{"compound": "monoclinic KNa2B3O6", "space_group": "Cc, No. 9", "method": "DFT (r2SCAN)", "energy relative to competing phases [meV atom⁻¹]": 16}
{"compound": "rhombohedral RbSc(CN2)2", "space_group": "R-3m, No. 166", "method": "DFT (r2SCAN)", "calculated density [g/cc]": 3.00, "energy relative to competing phases [meV atom⁻¹]": 67, "atomisation energy per atom [eV per atom]": 5.60}
{"compound": "rhombohedral Lu2NiMnO6", "space_group": "R3, No. 146", "method": "r2SCAN+U", "largest local moment [Bohr magnetons]": 2.73, "μ_0M_s [T]": 0.53, "E(lowest non-FM order) − E(FM) [meV per magnetic atom]": 10, "measured": "Lu2NiMnO6 (P21/c): saturation moment per atom 0.52 μB (2.5 K, magnetometry)"}
{"compound": "orthorhombic MnCo2C", "space_group": "Cmcm, No. 63", "method": "DFT (r2SCAN)", "calculated density [g/cc]": 7.28, "atomisation energy per atom [eV per atom]": 4.85, "density of states at the Fermi level [per eV per atom]": 0.43}
{"compound": "trigonal AgCuSn3", "space_group": "P3m1, No. 156", "method": "DFT (PBEsol)", "remark": "without LO-TO splitting", "maximum zone-center phonon frequency (no LO-TO splitting) [1/cm]": 152}
{"compound": "monoclinic Mo3HSI3", "space_group": "C2/m, No. 12", "method": "DFT (r2SCAN)", "calculated density [g/cc]": 6.04, "energy relative to competing phases [meV atom⁻¹]": 66, "atomisation energy per atom [eV per atom]": 3.66}
{"compound": "wurtzite InP", "space_group": "P63mc, No. 186", "method": "DFT (PBEsol)", "directionally averaged hole effective mass (harmonic mean) [mₑ]": 0.143, "measured": "InP (P63mc): hole mass 0.81 m_e (nanostructure, along c, magneto-photoluminescence up to 29 T)"}
{"compound": "rhombohedral LiNbCl6", "space_group": "R-3, No. 148", "method": "DFT (PBEsol)", "ε(0)": 15.8}
{"compound": "rhombohedral Li3Ga2", "space_group": "R-3m, No. 166", "system": "+5.4% shear deformation between [0001] and [11-20]", "method": "RPBE+SOC", "DOS near EF (about ±0.2 eV) [states/eV per atom]": 0.180}
{"compound": "pseudo-scheelite TlTcO4", "method": "DFT (r2SCAN)", "mean atomic volume [Å³ per atom]": 18.0}
{"compound": "triclinic Hf3TaO7N", "space_group": "P1, No. 1", "method": "GW (G0W0 from r2SCAN)", "calculated VBM–CBM gap [eV]": 4.70}
{"compound": "orthorhombic Th3Ir3Pd2", "space_group": "Cmcm, No. 63", "method": "DFT (PBE)", "formation energy from the elements [eV per atom]": -0.92}
{"compound": "trigonal MgGeN2", "space_group": "P3m1, No. 156", "method": "DFT (r2SCAN)", "remark": "doubtful", "directionally averaged hole effective mass (harmonic mean) [mₑ]": 0.634}
{"compound": "cubic antiperovskite Ca3NSb", "system": "-0.8% uniaxial deformation along [001]", "method": "DFT (PBEsol)", "G_Hill [GPa]": 54.12, "VRH Young's modulus [GPa]": 126.6, "energy relative to the unstrained structure [meV atom⁻¹]": 0.581, "σ (uniaxial, tension positive) [GPa]": -1.048, "VRH Poisson's ratio": 0.170}
{"compound": "orthorhombic Ba2CdTe3", "space_group": "Pnma, No. 62", "method": "r2SCAN+rVV10", "mean atomic volume [Å³ per atom]": 37.4, "measured": "volume 37.20 Å³/atom (293 K, diffraction)"}
{"compound": "tetragonal NbCoPt2", "space_group": "I4/mmm, No. 139", "system": "double counting: fixed, kelvin: 600", "method": "PBEsol+DMFT at 600 K with a fixed double counting, paramagnetic", "gap in the paramagnetic DMFT spectral function [eV]": 0.0, "m*/m_band (DMFT)": 1.9, "electronic specific heat coefficient γ per formula unit from dynamical mean-field theory [mJ/(mol K²)]": 19.7, "largest persistent on-site moment along one axis in the paramagnetic DMFT solution [Bohr magnetons]": 0.8, "maximum instantaneous local moment along a single axis (DMFT) [Bohr magnetons]": 1.71}
{"compound": "tetragonal YbSbO4", "space_group": "I41/amd, No. 141", "method": "DFT (PBEsol)", "f → unoccupied band transition energy within Hubbard-I [eV]": 6.9}
{"compound": "hexagonal CaGaGe", "space_group": "P63/mmc, No. 194", "method": "DFT (PBEsol)", "calculated density [g/cc]": 4.70, "density of states at the Fermi level [per eV per atom]": 0.23}
{"compound": "trigonal AsI3", "space_group": "P-31m, No. 162", "method": "PBE+D3(BJ)", "ε(0)": 21.7, "measured": "AsI3 (D0_5, trigonal, R-3): static permittivity 5.4 (at 375 MHz)"}
{"compound": "rhombohedral SbBiSeTe2", "space_group": "R3m, No. 160", "system": "two-dimensional (2D) nanosheet, 1 ML", "method": "PET-OMat-S+D3(BJ) (machine-learned potential)", "cleaving energy [J m⁻²]": 0.39}
{"compound": "ZnAl2O4 spinel", "space_group": "Fd-3m, No. 227", "method": "HSE06@PBE", "calculated VBM–CBM gap [eV]": 5.95}
{"compound": "rhombohedral CdZnSe2", "space_group": "R3m, No. 160", "method": "DFT (PBE)", "calculated lowest direct bandgap [eV]": 0.706, "measured": "CdZnSe2 (alloy, F-43m): band gap 2.1 eV (experimental value quoted from Adachi's 2009 compilation)"}
{"compound": "cubic ZrTc2", "space_group": "Fd-3m, No. 227", "method": "DFT (PBEsol)", "logarithmic average phonon frequency ω_log [meV]": 13.5, "clean-limit London penetration depth [nm]": 61, "superconducting coherence length in the clean limit [nm]": 8, "superconducting gap anisotropy on the Fermi surface [%]": 30, "λep⟨(ħω)²⟩ [meV²]": 412}
{"compound": "MnTiI4", "space_group": "C2/m", "method": "r2SCAN+U+rVV10", "calculated VBM–CBM gap [eV]": 1.95}
{"compound": "−1.2%-strained GaInAs2", "method": "VASP (HSE06, coarse mesh)", "coefficient of radiative recombination (B) [10⁻¹⁰ cm³/s]": 1.30, "base-10 logarithm of the direct electron Auger coefficient [cm⁶/s]": -29.50, "log₁₀ C_hhe (direct) [cm⁶/s]": -27.73, "intervalley separation from Γ to the lowest X or L valley [eV]": 0.557}
{"compound": "orthorhombic CsBi2ClF6", "space_group": "Amm2, No. 38", "method": "r2SCAN, of the electrons alone, at long wavelengths", "birefringence Δn": 0.084, "refractive index": 1.773}
{"compound": "CuAlI4", "space_group": "I-4", "method": "r2SCAN+rVV10", "mean atomic volume [Å³ per atom]": 35.4}
{"compound": "Na3TbCl6", "space_group": "R-3", "method": "DFT (r2SCAN)", "calculated density [g/cc]": 2.72, "energy relative to competing phases [meV atom⁻¹]": 3}
{"compound": "In2Te3", "space_group": "Cc", "method": "r2SCAN+rVV10", "calculated VBM–CBM gap [eV]": 0.87, "measured": "In2Te3 (α, F-43m): band gap 1.1 eV (298 K)"}
{"compound": "orthorhombic MgCoNi", "space_group": "Amm2, No. 38", "method": "DFT (r2SCAN)", "largest local moment [Bohr magnetons]": 1.86, "μ_0M_s [T]": 0.59, "absolute DOS spin polarization at EF [%]": 42, "E(lowest non-FM order) − E(FM) [meV per magnetic atom]": 20}
{"compound": "tetragonal RbVTeO6", "space_group": "P41, No. 76", "method": "DFT (r2SCAN)", "ε(0)": 25.3}
{"compound": "orthorhombic La5Pt2In4", "space_group": "Pbam, No. 55", "method": "DFT (r2SCAN)", "magnetic moment [Bohr magnetons per atom]": 0.03}